Calculated properties

CsCu2Cl3 [Cmcm, #63] by HSEsol -> volume 26 Å^3/atom; vs observed: volume = 26.35 Å³/atom (diffraction)
AgAl [I41/amd, #141] by WC -> density of states N(E) averaged over approximately E_F ± 0.2 eV 0.353 states/eV per atom, average v_F 10.07 10⁵ m/s